Computed values

With r²SCAN, we obtain for MgTaN2 [I41/amd] a volume of 10.2 Å³/atom.

As measured, VB (Cmcm) has a volume of 9.16 Å³/atom (295 K, diffraction). With PET-OMAD-S (machine-learned potential), we obtain for CrB-type VB [Cmcm] a volume of 8.9 Å³/atom.